Phosphorus
First ionization potential: 10.49 eV

Sulfur
First ionization potential: 10.36 eV

Chlorine
First ionization potential: 12.97 eV

Argon
First ionization potential: 15.76 eV

Potassium
First ionization potential: 4.34 eV

Calcium
First ionization potential: 6.11 eV